Q: What does r2SCAN+rVV10 give for Sn$_5$SrTe$_6$ (space group C2/m) (remark: has imaginary modes; without LO-TO splitting)?
A: The top optical phonon is 135 cm⁻¹.

Q: What does r2SCAN+D4 give for CsLi$_2$I$_3$ (space group P$\bar{4}$m2) (P = 4 GPa) (remark: without LO-TO splitting)?
A: The top optical phonon is 399 cm⁻¹.

Task: estimate the r²SCAN result for AlMn$_2$Mo (space group Fm$\bar{3}$m) (-3% (001) biaxial strain) (remark: doubtful; without LO-TO splitting).
Answer: top optical phonon 329 cm⁻¹

Task: estimate the GGA-PBEsol result for LaInS2 (space group P63/mmc) (remark: without LO-TO splitting).
Answer: top optical phonon 257 cm⁻¹

Task: estimate the r²SCAN result for NiFe2ZnN (space group P4/mmm) (remark: without LO-TO splitting).
Answer: top optical phonon 683 cm⁻¹

Task: estimate the r2SCAN0 result for CsYHf2O6 (space group P-4) (remark: without LO-TO splitting).
Answer: top optical phonon 748 cm⁻¹

Q: What does GGA-PBEsol give for rock-salt MgO ([001], [110] shear strain component = +1.5%) (remark: without LO-TO splitting)?
A: The top optical phonon is 388 cm⁻¹.
Experimentally, unstrained MgO (rocksalt, Fm-3m) has a highest zone-centre phonon of 396 cm⁻¹ (single crystal, 300 K, infrared spectroscopic ellipsometry).

Task: estimate the r2SCANh result for Cd2Sn2GeTe3SeS (space group P3m1) (remark: without LO-TO splitting).
Answer: top optical phonon 252 cm⁻¹

Task: estimate the HSE06 result for AgIr$_7$ (space group Fm$\bar{3}$m) (remark: without LO-TO splitting).
Answer: top optical phonon 242 cm⁻¹

Q: What does r2SCAN+D3(BJ) give for C$_2$Cl$_4$N$_3$P (space group Cmcm) (remark: without LO-TO splitting)?
A: The top optical phonon is 1540 cm⁻¹.

Task: estimate the r²SCAN result for CdMg$_2$S$_3$ (space group Fdd2) (remark: without LO-TO splitting).
Answer: top optical phonon 384 cm⁻¹

Q: What does r²SCAN give for In4Ga2As3Sb3 (space group P3m1) (+0.5% uniaxial strain along [1-100]) (remark: without LO-TO splitting)?
A: The top optical phonon is 246 cm⁻¹.

Task: estimate the MACE-MPA-0+D3(BJ) (machine-learned potential) result for Mg$_2$CaSrCu$_2$Si$_2$N$_6$ (space group C2) (remark: without LO-TO splitting).
Answer: top optical phonon 861 cm⁻¹

Task: estimate the PET-OMAD-S (machine-learned potential) result for A15 V3Ir (space group Pm-3n) (+3.6% biaxial strain in the (111) plane) (remark: without LO-TO splitting).
Answer: top optical phonon 298 cm⁻¹

Task: estimate the r²SCAN result for ZnCd$_3$S$_4$ (space group Amm2) (remark: without LO-TO splitting).
Answer: top optical phonon 309 cm⁻¹

Q: What does PBEsol+U give for RhAg$_2$CaF$_8$ (space group P2/m) (remark: has imaginary modes; without LO-TO splitting)?
A: The top optical phonon is 572 cm⁻¹.

Q: What does r²SCAN give for Ir$_3$Fe (space group Pm$\bar{3}$m) (remark: without LO-TO splitting)?
A: The top optical phonon is 199 cm⁻¹.

Task: estimate the PET-OMAD-S (machine-learned potential) result for W$_2$GeP (space group P4mm) (remark: without LO-TO splitting).
Answer: top optical phonon 310 cm⁻¹

Q: What does optB88-vdW give for Nb2MoZn (space group P4/mmm) (remark: without LO-TO splitting)?
A: The top optical phonon is 244 cm⁻¹.

Q: What does r²SCAN give for PtN2 (space group Pa-3) (-1.5% uniaxial strain along [001]) (remark: without LO-TO splitting)?
A: The top optical phonon is 917 cm⁻¹.
When unstrained PtN2 (Pa-3) is measured, the highest zone-centre phonon is 891 cm⁻¹ (Raman).

Task: estimate the r²SCAN result for CsLiGeF6 (space group P312) (+3% biaxial strain in the (0001) plane, other dimensions held) (remark: without LO-TO splitting).
Answer: top optical phonon 601 cm⁻¹

Q: What does GGA-PBEsol give for Al$_2$LaC$_2$ (space group P$\bar{3}$m1) (remark: without LO-TO splitting)?
A: The top optical phonon is 581 cm⁻¹.

Q: What does rVV10 give for Nb$_3$Te$_2$ (space group I4/mmm) (-2% (001) biaxial strain) (remark: without LO-TO splitting)?
A: The top optical phonon is 254 cm⁻¹.

Task: estimate the r2SCAN+U result for ZrMnO$_4$ (space group P2/c) (remark: without LO-TO splitting).
Answer: top optical phonon 749 cm⁻¹